At the r2SCAN+rVV10 level, germanium(111) on hexagonal boron nitride (0001) shows a work of separation of 0.269 J/m², a shortest distance across of 3.37 Å and an interface dipole of 0.538 eV.
According to vdW-DF-C09, rhombohedral I6In2LaNa (R3) (remark: doubtful: it relaxed to a cell whose proportions differ from the given one's by over 8%) has a volume of 40.8 Å³ per atom.
Experimentally, Pb5Ge3O11 (P3) has a shear modulus of 23.91 GPa (trigonal, single crystal, 298 K, Hill average of single-crystal constants, adiabatic, resonance), a Poisson's ratio of 0.248 (trigonal, single crystal, 298 K, Hill average of single-crystal constants, adiabatic, resonance), a C11 of 67.8 GPa (298 K, ultrasonic pulse superposition), a C12 of 25.2 GPa (298 K, ultrasonic pulse superposition) and a C13 of 18.9 GPa (298 K, ultrasonic). According to revPBE+D3, Pb5Ge3O11 (P3) (remark: D3 may have made this false) has an isotropic shear modulus of 22.6 GPa, an isotropic Young's modulus of 56.8 GPa, an isotropic Poisson's ratio of 0.257, an elastic constant C11 of 67.3 GPa, an elastic constant C12 of 24.0 GPa and an elastic constant C13 of 19.6 GPa.
According to PET-MAD-S 1.6 (machine-learned potential), monoclinic Ba4Cd2PSb3 (Cm) has a volume of 36.0 Å³ per atom.
According to r²SCAN, the (11-20) surface plane of hexagonal CuSiY (P-6m2) (4.1 Å thick film) has a density of states within about 0.2 eV of the Fermi level of 0.432 states/eV per atom.
According to r²SCAN, tetragonal BaIn2Mg2 (I4/mmm) has a nearest neighbours (In–In) of 2.88 Å, a nearest neighbours (Mg–In) of 2.96 Å and a nearest neighbours (Ba–In) of 3.76 Å.
According to r²SCAN, rhombohedral Hf2In2Rh3 (R-3m) has an electrons per atom (filled shells, In 5p) of 2.2 and a band centre from the Fermi level (filled shells, In 5p) of -3.32 eV.
At the MACE-MPA-0 (machine-learned potential) level, cubic Ba2BrKO6 (Fm-3m) shows a longitudinal speed of sound in a polycrystal of 4.787 km/s, a transverse speed of sound in a polycrystal of 2.625 km/s and an elastic Debye temperature of 349.8 K.
At the r2SCAN+rVV10 with HSE06 band edges level, Sn vacancy in Ag2HgSnS4 (I-42m) (in the growth that favours it most) (remark: further charges may be stable) shows a formation energy with Fermi level in mid gap of 1.95 eV.
According to r²SCAN, orthorhombic Bi2GePd6 (Immm) has a plasma frequency of 4.87 eV, a rms Fermi velocity of 7.12 ×10⁵ m/s, a resistivity times mean free path of 15.8 ×10⁻¹⁶ Ω m², a lowest plasma frequency of 3.73 eV, a highest plasma frequency of 6.33 eV and a resistivity times mean free path along best axis of 10.0 ×10⁻¹⁶ Ω m².
According to r2SCAN+SOC, triclinic Hf3O12Sc4 (P1) has a valence spin splitting of 6 meV and a conduction spin splitting of 3 meV.
At the r2SCAN+rVV10 level, monoclinic C16H14 (C2/c) shows an energy above hull of 510 meV/atom, a cohesive energy of 4.84 eV/atom and a density of 1.44 g/cm³.
According to r2SCAN+rVV10, tetragonal HgITl (P4/nmm) has a mean Bader basin volume (Tl) of 28.7 Å³, a mean Bader basin volume (Hg) of 31.6 Å³ and a mean Bader basin volume (I) of 43.7 Å³.
According to WC, cubic GaMn2Mo (Fm-3m) (remark: doubtful) has a magnetic moment of 1.17 μB per atom.
At the r2SCAN+SOC level, conduction-band electrons in rhombohedral BiTe2Tl (R-3m) (remark: The undoped crystal's own electrons and holes change the coefficient by 10 μV/K or more up to 10¹⁹ per cm³ at 300 K, up to 10¹⁹ at 600 K and up to 10²⁰ at 900 K, and the second set's often at heavier doping and lower temperature too. Those values hang on the gap, and on giving electrons and holes the same relaxation time. r2SCAN usually makes a gap too narrow. HSE06 gives these bands a gap of 0.05 eV) shows a Seebeck coefficient at 600 K (doping 1e+18 per cm³) of -10 μV/K, a Seebeck coefficient at 600 K (doping 1e+19 per cm³) of -90 μV/K, a Seebeck coefficient at 600 K (doping 1e+20 per cm³) of -138 μV/K and a Seebeck coefficient at 600 K (doping 1e+21 per cm³) of -58 μV/K.
At the r²SCAN level, tetragonal GeLaNNi (P4/nmm) shows a shear modulus of 67 GPa.
At the r2SCAN+rVV10 level, La6InSb2Te3 (C2/m) shows a mean Bader basin volume (La) of 25.0 Å³, a mean Bader basin volume (In) of 44.0 Å³, a mean Bader basin volume (Sb) of 44.2 Å³ and a mean Bader basin volume (Te) of 43.9 Å³.
At the r²SCAN level, orthorhombic GeMnPt2 (Cmcm) shows a site moments (Pt) of 0.10 μB, a site moments (Mn) of 4.14 μB and a site moments (Ge) of -0.03 μB.
At the r2SCAN+rVV10 and r2SCAN level, monoclinic Cl3Zr (C2/m) shows a strongest infrared line of 284 cm-1, a strongest infrared line's intensity of 296 km/mol, a total infrared intensity of 672 km/mol and a highest polar longitudinal frequency of 366 cm-1.
At the r²SCAN level, hexagonal MoPZr (P-62m) shows a vibrational free energy (50 K) of 44 meV/atom, a vibrational free energy (100 K) of 42 meV/atom, a vibrational free energy (200 K) of 31 meV/atom, a vibrational free energy (298 K) of 10 meV/atom, a vibrational free energy (600 K) of -96 meV/atom and a vibrational free energy (1000 K) of -295 meV/atom.
At the r²SCAN level, tetragonal GaHf3N5 (I-4m2) (remark: the magnetic order is undecided) shows a largest atomic moment of 0.12 μB, a magnetisation of 0.03 T and a size of the spin polarisation at Fermi level of 68 %.
At the r2SCAN+rVV10 level, tetragonal As5Ba8S (I-4) shows a shear modulus of 18.4 GPa, a Young's modulus of 46.8 GPa, a Poisson ratio of 0.28, a density of 5.21 g/cm³, a hydrostatic bulk modulus of 34.9 GPa and a universal anisotropy index of 0.42.
According to r²SCAN, tetragonal CCoHo (P4_2/mmc) (at p = 5 GPa) has a magnetic moment of 1.56 μB per atom.
At the HSE level, triclinic Cu2NaS6U2 (P-1) shows a theoretical least direct gap of 0.28 eV.
At the r²SCAN level, Sr2RhIr3As4 (P-4m2) shows a magnetisation of 0.022 T and a spin polarisation at Fermi level of 22 %.
According to r²SCAN, Ba2Zn15In2 (R-3m) has a mean Bader basin volume (Ba) of 24.9 Å³, a mean Bader basin volume (Zn) of 17.1 Å³ and a mean Bader basin volume (In) of 21.0 Å³.
At the PBEsol+DMFT level, Cr4FeAl2O (P-3m1) shows a largest lasting moment of a d shell in the paramagnet of 1.284 μB, a largest instantaneous moment of a d shell of 2.350 μB and a mass enhancement of the quasiparticles of 2.136.
At the r²SCAN level, orthorhombic AlNTa3 (Cmcm) shows a nearest neighbours (Ta–N) of 2.15 Å and a nearest neighbours (Ta–Al) of 2.69 Å.
At the r2SCAN+rVV10 level, HfRu(110) on Pd2B(010) shows a work of separation of 3.99 J/m², a shortest distance across of 2.28 Å and a contact potential of -0.14 eV.
According to r2SCAN+rVV10, Sr3Ir (Cmcm) has an electrons per atom (filled shells, Ir 5d) of 8.9 and a band centre from the Fermi level (filled shells, Ir 5d) of -1.69 eV.
At the rSCAN level, rhombohedral CdGaSbSe (R3m) shows a theoretical smallest direct gap of 0.521 eV.
At the r²SCAN level, Ca2Mg3Zn (P63/mmc) shows a field gradient Vzz (Zn) of -1.24 ×10²¹ V/m², a field gradient's asymmetry (Zn) of 0.00, a quadrupole coupling size (Zn) of 3.65 MHz and a highest NQR line (Zn) of 1.10 MHz.